First-principles data

When a neutral O vacancy in RbLiWO4 in I-4 (28-atom cell) is calculated with DD-r2SCANH, the computed largest energy gap near the Fermi level is 5.721 eV and the computed energy of the lowest unoccupied state relative to the highest occupied state is 5.721 eV. When Hg2Be3S4Se in R3m is calculated with r²SCAN, the E_f is -0.64 eV atom⁻¹. We ran BEEF-vdW on Pd5ZnSe in P4/mmm and found that its density of states within about 0.4 eV of the Fermi energy is 0.331 states/eV per atom. When La2Pd3PtSb4 in P-4m2 is calculated with r²SCAN, the real permittivity ε′ at 633 nm is 1.7 and the optical dielectric constant (imaginary part, 633 nm) is 17. When Ir₅In₆ in Immm is calculated with r²SCAN, the average Ir Bader charge is -0.99 e and the average In Bader charge is 0.83 e. We ran HSE06 on ZnHf₂O₅ in Cmcm and found that its computed Eg is 5.69 eV. When CaHPO4·2H2O (Cc) is measured, the density is 2.32 g/cm³ (brushite). We ran r2SCAN+rVV10 on brushite CaHPO₄·2H₂O and found that its ΔE_hull is 0.0 meV atom⁻¹, its cohesive energy is 4.57 eV atom⁻¹ and its mass per unit volume is 2.40 g/cm^3. We ran r2SCAN+rVV10 on RuPdSi in P4/nmm and found that its atomic volume is 14.6 A^3/atom. When Mn₃CoIr₁₂ in P4/mmm is calculated with r²SCAN, the Vzz(Co) is -1.43 ×10²¹ V/m², the Co quadrupolar asymmetry parameter ηQ is 0.00, the magnitude of e²qQ/h at the Co site is 14.5 MHz and the max. NQR freq. (Co) is 3.11 MHz. When KCoHfS3 in P21/m is calculated with r²SCAN, the atomic volume is 22.1 A^3/atom. We ran r2SCAN+rVV10 on Rb₃Sr₂NpSe₆ in C2/m and found that its centroid of the occupied Se 4p PDOS (E_VBM = 0) is -1.27 eV. When a zinc vacancy defect (v_Zn) in ZnAlON in Pmc2₁ (in equilibrium with the phases into which the crystal would decompose) is calculated with r2SCAN with HSE06 band edges, the defect formation energy with EF halfway between the VBM and CBM is 3.92 eV. When YbNi₂Si₂ in I4/mmm is calculated with r²SCAN, the E_f is -0.77 eV atom⁻¹. We ran r²SCAN on Hf₃VO₈ in R-3m and found that its mass per unit volume is 9.714 g/cm^3, its average distance from each atom to its closest neighbor is 2.116 angstrom, its a is 3.519 angstrom, its lattice constant c is 34.16 angstrom and its mean V-site bond distance (CN = 8) is 2.085 angstrom. When GdCrF₆ in R-3 is calculated with r2SCAN+U, the 5d orbital population per Gd atom (occupied states) is 0.9, the centroid of the occupied Gd 5d PDOS (E_VBM = 0) is -4.10 eV, the 4f orbital population per Gd atom (occupied states) is 7.1, the centroid of the occupied Gd 4f PDOS (E_VBM = 0) is -2.48 eV, the 3d orbital population per Cr atom (occupied states) is 3.8 and the centroid of the occupied Cr 3d PDOS (E_VBM = 0) is -1.96 eV. Experiment gives KCdCO3F (P-6m2) a volume of 14.44 Å³/atom (293 K, diffraction). When KCdCO₃F in P-6m2 is calculated with r2SCAN+D4, the atomic volume is 13.9 A^3/atom. We ran r²SCAN on Sr2HoNbO6 in P21/c and found that its maximum phonon frequency is 788 cm⁻¹, its average phonon frequency is 297 cm⁻¹, its equivalent Debye temperature for the first phonon frequency moment is 569 K, its widest gap in the phonon density of states is 142 cm⁻¹, its zero-point energy is 55.2 meV atom⁻¹ and its isochoric specific heat capacity (298 K) is 0.387 kJ/(kg K). When Ta3WB4 in Amm2 is calculated with r²SCAN, the small-sphere absorption in water over the 400–700 nm range is 15 μm²/μm³ and the small-sphere absorption in water over the 700–1350 nm range is 5.0 μm²/μm³. When Zn2NCl in I-42d is calculated with r²SCAN, the E_f is -0.63 eV atom⁻¹. We ran r²SCAN on Rb₂KRuO₄ in C2 and found that its m*h,b is 10 m_0, its valence-band hole effective mass at an angle of 6° to a is 15 m_0 and its hole mass 6° off the ab-plane normal is 21 m_0. We ran r²SCAN on Si3As4 in P-43m (at 600 K) and found that its cubic anharmonic force as a percentage of the harmonic force at classical thermal displacements is 22, its four-phonon share of heat-carrying phonon scattering in per cent is 10 and its Wigner coherence term as a percentage of total κL is 2. When Ca₂AgF₆ in P4₂/mnm is calculated with r²SCAN, the atomic volume is 15.4 A^3/atom. When CuAlTiS₄ in Imma is calculated with r²SCAN (remark: without LO-TO splitting), the highest phonon wavenumber at q = 0 (without LO–TO splitting) is 426 cm⁻¹. We ran r²SCAN on Sr₃MgRu₂O₉ in P2₁/c and found that its separation of the two highest valence bands in the VBM spin channel is 0.00 eV.